1. Ca2HfO4 (Pbam), interstitial Ca: r²SCAN with HSE06 band edges (remark: further charges may be stable) (2+/1+) thermodynamic transition level above the valence band edge 4.47 eV, (2+/1+) thermodynamic transition level below the conduction band edge 1.00 eV
2. Ge6HfNi6 (No. 191): DFT (PBEsol) DOS near E_F (about ±0.4 eV) 0.581 states/eV per atom, arithmetic mean of the Voigt and Reuss shear moduli 71.92 GPa, Young's modulus E in the Hill approximation 189.3 GPa, second-order elastic constant C11 247.2 GPa, second-order elastic constant C12 123.2 GPa, second-order elastic constant C13 110.6 GPa
3. Mn2O11P3 (No. 2): r²SCAN+U (remark: without LO-TO splitting) highest-frequency Γ mode without LO–TO splitting 1228 1/cm
4. Ra3In4O9 (R-3m): DFT (r2SCAN) energy above the hull (EAH) 0.0 meV per atom, cohesive energy (E_coh) 4.65 eV/atom, density ρ 8.40 g cm⁻³, formation energy with SOC -2.176 eV/atom
5. BrFIU (No. 160): r²SCAN+rVV10 shifted to the HSE06 gap static index of refraction (electronic only) 2.04, electronic contribution to the dielectric constant 4.16, RI at 589 nm 2.16, long-wavelength Δn 0.031, birefringence at 589 nm 0.119, E_onset (direct absorption, α = 1/μm) 2.38 eV
6. BaCl8MgSr2 (No. 10): r²SCAN+rVV10 size of the Sr NMR quadrupolar coupling C_Q 21.2 MHz, highest pure quadrupole resonance frequency of strontium 3.53 MHz, magnesium electric field gradient (V_zz) 0.38 ×10²¹ V/m², asymmetry parameter η of the Mg EFG tensor 0.14, size of the Mg NMR quadrupolar coupling C_Q 1.84 MHz, highest pure quadrupole resonance frequency of magnesium 0.549 MHz
7. F6LiNb (No. 12): DFT (r2SCAN) ε_∞ (isotropic average) 2.129, polarization-averaged long-wavelength refractive index 1.459
8. Au2BaO8Sr4 (No. 139), missing O atom (v_O), in the growth that favours it most: r²SCAN with HSE06 band edges (remark: further charges may be stable) defect formation energy at the valence band maximum (q = +2) 0.01 eV, defect formation energy at the valence band maximum (q = +1) 0.36 eV, defect formation energy at the valence band maximum (q = 0) 1.73 eV
9. H2I3O9Rb (No. 1): DFT (r2SCAN) shear modulus G 13.1 GPa, Young's modulus (Y) 33.1 GPa, Poisson's ratio (μ) 0.26, density ρ 4.48 g cm⁻³, bulk modulus (K) 22.8 GPa, universal anisotropy 0.45
10. AsCa4NTe (No. 63): r²SCAN+rVV10 and r²SCAN dimensionless Fröhlich coupling strength for electrons 1.35, electron polaron binding energy 41 meV, electron-polaron mass m_pol 0.44 m0, hole polaron coupling constant (Froehlich alpha) 1.46, hole-polaron binding energy E_b 44 meV, effective mass of the hole polaron 0.58 m0
11. Hf2Pd (Fd-3m), neutral Hf vacancy (6-fold site), 24-atom cell: WC DOS near E_F (about ±0.4 eV) 1.169 states/eV per atom
12. Ge2Ru2Y (No. 139): DFT (r2SCAN) V/N 17.6 Å³ per atom; vs experiment: volume = 17.56 Å³/atom (diffraction)
13. HfMg3N6Zr2 (No. 12): DFT (r2SCAN) rms displacement of Mg along the a axis at 298 K 0.072 Å, RMS atomic displacement (Mg, b axis, 298 K) 0.077 Å, square root of the c-axis mean-square displacement (MSD) of Mg at 298 K 0.071 Å, rms displacement of Hf along the a axis at 298 K 0.057 Å, RMS atomic displacement (Hf, b axis, 298 K) 0.051 Å, square root of the c-axis mean-square displacement (MSD) of Hf at 298 K 0.058 Å
14. α-F3Ga, F-site S (S_F): r²SCAN with HSE06 band edges (remark: further charges may be stable) spectral width of the emission at room temperature (h⁺ capture, initial q = -1) 0.73 eV
15. Ga2IrMg (No. 14), interstitial Mg (Mg_i) diffusion, path: the easiest: r²SCAN on a learned potential's paths migration barrier E_m 0.50 eV
16. O3SrTi (No. 74), O-site F (F_O), site 8g at 0.25 0.51 0.25: hybrid DFT (HSE06) (remark: By its imaginary polar vibration the perfect crystal would distort at 0 K, and these numbers are for the undistorted form) (1+/0) thermodynamic transition level above the valence band edge 3.38 eV, (1+/0) thermodynamic transition level below the conduction band edge 0.00 eV
17. Ba2F4O3W (No. 9): DFT (r2SCAN) max. phonon frequency 978 1/cm, highest zone-center longitudinal optical phonon frequency 975 1/cm, average phonon frequency 277 1/cm, Debye temperature Θ_D based on the mean phonon frequency ⟨ω⟩ 532 K, width of the largest phonon bandgap 177 1/cm, ZPE 51.5 meV per atom
18. V2Mo5 (C2/m): DFT (r2SCAN) B_0 253 GPa
19. C13H21NO2S2 (No. 4): r²SCAN+rVV10 N 2p electron count per atom (filled states) 3.8, occupied N 2p band center relative to the valence band maximum -4.47 eV, S 3p electron count per atom (filled states) 3.2, occupied S 3p band center relative to the valence band maximum -3.77 eV
20. BPt (No. 129): hybrid DFT (HSE06) (remark: doubtful: the k-mesh, or the interpolation on it, may be too coarse) average electron speed at the Fermi level 5.025 10⁵ m/s
21. CdCu2S4Si (No. 121): MACE-MPA-0+D3(BJ) (machine-learned potential) B_0 80 GPa
22. IrSbSm (No. 62): DFT (r2SCAN) interband ε_2 averaged over 800–2500 nm 22
23. C13H12ClNO3S (P-1): r²SCAN+rVV10 energy above the hull (EAH) 279 meV per atom, cohesive energy (E_coh) 4.90 eV/atom, density ρ 1.54 g cm⁻³
24. Ba3SrMg2Si4O14 (Cm): DFT (r2SCAN) effective mass of electrons 0.48 m0
25. Al2Fe2IrMn2Ni (No. 115): r²SCAN+SOC Ni orbital magnetic moment (spin quantization axis along b) 0.024 Bohr magnetons, Ir orbital magnetic moment (spin quantization axis along b) 0.012 Bohr magnetons, m_L(Ni) with spins along the a direction 0.026 Bohr magnetons
26. YCuMgTe3 (P21/m), holes: HSE06+SOC (PF/τ)_max (300 K) 4.6 ×10¹⁰ W/(m K² s), (PF/τ)_max (600 K) 12 ×10¹⁰ W/(m K² s), (PF/τ)_max (900 K) 18 ×10¹⁰ W/(m K² s)
27. PbSnTe2 (No. 38): rev-vdW-DF2 V/N 32.9 Å³ per atom
28. In8RhU2 (No. 123): DFT (r2SCAN) electronic DOS at the Fermi energy 0.41 per eV per atom
29. GaGeSe (R-3m), sheet, 1 layer: DFT (LDA) cleavage energy 0.16 J/m2
30. Cl20Cs3MnZr7 (No. 167): r²SCAN+rVV10 E(VB) − E(VB−1) 0.00 eV
31. amorphous titanium tantalum lutetium oxide (Ti0.56Ta0.37Lu0.07O2.15): r²SCAN+rVV10 (remark: a learned potential made the glass) mean Z*_Lu 4.05 e, mean Z*_O -2.53 e, mean Z*_Ta 6.28 e, mean Z*_Ti 5.03 e
32. Y5In3 (P63/mcm): Meep, on r²SCAN contrast for dense lines and spaces on the mask 92.6 %, mask-induced best-focus difference between two pitches 11.7 nm